Calculated properties

The (110) surface of half-Heusler YAuSn [F-43m] (9.4 Å film) was studied in r²SCAN, where its surface formation energy equals 1.34 J m⁻². tetragonal AlBAs$_{2}$ [P$\bar{4}$m2, No. 115] was studied in GGA-PBE (remark: doubtful: the cell and its end members may not have kept one structure), where its enthalpy of mixing ΔH$_{mix}$ from the F$\bar{4}$3m end members AlAs and BAs equals 219.6 meV/atom. Within HSE06+D3, orthorhombic MgCuAs [Pnma, No. 62] is found to have a volume of 15.4 Å^3/atom. In experiments on MgCuAs (P4/nmm), the volume is 16.31 Å³/atom (diffraction). rhombohedral tribarium tungstate (Ba$_{3}$WO$_{6}$) [R$\bar{3}$, No. 148] (+1.6% biaxial strain in the (0001) plane) was studied in PBE0@PBE, where its theoretical band gap E$_{g}$ equals 5.38 eV. Within HSE, K2Sn3S6 [C2/m] is found to have a theoretical band gap E$_{g}$ of 1.27 eV. LiTiCoSi [F-43m] was studied in r2SCAN+rVV10, where its volume equals 11.5 Å^3/atom. Within r2SCAN+rVV10, orthorhombic NaCaAs [Pnma, No. 62] is found to have a volume of 24.1 Å^3/atom. Within r²SCAN, Th2Ta6O19 [P63/m] (no spin) is found to have an enthalpy of formation of -3.32 eV atom⁻¹. Within GGA-PBE, monoclinic sulphuric acid (H$_{2}$SO$_{4}$) [C2/c, No. 15] is found to have a theoretical band gap E$_{g}$ of 6.08 eV. Within r²SCAN, monoclinic Mn$_{2}$GeAs$_{3}$ [Cc, No. 9] is found to have a crystal density of 4.75 g/cm^3, a decomposition energy (negative if stable) of 146 meV/atom, an E$_{coh}$ of 3.33 eV atom⁻¹ and a density of states at the Fermi level of 0.25 per eV per atom. Within GGA-PBEsol, HfTiSi [F-43m] is found to have an electronic density of states near the Fermi level (within about 0.2 eV) of 1.347 states/eV per atom, an average v$_{F}$ of 2.811 10⁵ m/s, a DOS spin polarization near E$_{F}$ of 32.20 % and a largest on-site spin moment of 1.309 Bohr magnetons. Within r2SCAN, Reuss's bound at 300 K, tetragonal Be$_{2}$SiS$_{4}$ [I$\bar{4}$2m, No. 121] is found to have a B$_{R}$ (300 K, r2SCAN) of 64 GPa. rhombohedral K$_{4}$CdP$_{2}$ [R$\bar{3}$m, No. 166] was studied in r2SCAN+rVV10, where its volume equals 35.4 Å^3/atom. TiMo2Ga [Fm-3m] was studied in DFT-LDA, where its crystal density equals 8.79 g/cm^3 and its density of states at the Fermi level equals 1.64 per eV per atom. rhombohedral SrCdHf$_{2}$O$_{6}$ [R3, No. 146] was studied in r²SCAN, where its magnetic moment equals 0.00 μB/atom. Sn substituting for As (site 3 of 3) in In6PAs5 [P2] (1 in 10) was studied in DFT-LDA (remark: doubtful), where its substitutional energy equals 1.23 eV. rhombohedral Li$_{2}$SrMnF$_{6}$ [R3, No. 146] was studied in r2SCAN+U, at 0 K, by one route, where its spontaneous electric polarisation (P$_{s}$) equals 39.2 μC cm⁻². Within r2SCAN+rVV10, NaCa(BF4)3 [P312] is found to have an enthalpy of formation of -3.31 eV atom⁻¹. monoclinic Li$_{3}$ScO$_{3}$ [Cm, No. 8] was studied in r²SCAN, where its crystal density equals 2.89 g/cm^3 and its E$_{coh}$ equals 5.14 eV atom⁻¹. Within r²SCAN, hexagonal barium dioxide (BaO$_{2}$) [P6$_{3}$/mmc, No. 194] is found to have a volume of 19.5 Å^3/atom. When BaO2 (I4/mmm) is measured, the volume is 16.33 Å³/atom (diffraction). A freestanding sheet of Bi$_{2}$BrICl$_{4}$ was studied in HSE06@PBE, where its theoretical lowest direct bandgap equals 3.982 eV. Within r2SCAN+rVV10, rhombohedral Ge$_{3}$As$_{2}$Te$_{2}$ [R$\bar{3}$m, No. 166] is found to have an enthalpy of formation of 0.08 eV atom⁻¹. Within HSE06@PBE, tetragonal bismuth oxyselenide (Bi$_{2}$O$_{2}$Se) [I4/mmm, No. 139] (+2.4% biaxial strain in the (110) plane) is found to have a theoretical band gap E$_{g}$ of 1.11 eV. Within r2SCAN+rVV10, CrF3 [R-3c] is found to have a crystal density of 4.01 g/cm^3 and an E$_{coh}$ of 4.73 eV atom⁻¹. In the lab, it shows a density of 3.8 g/cm³ (rhombohedral) and a cohesive energy of 4.35 eV per atom (heats of formation).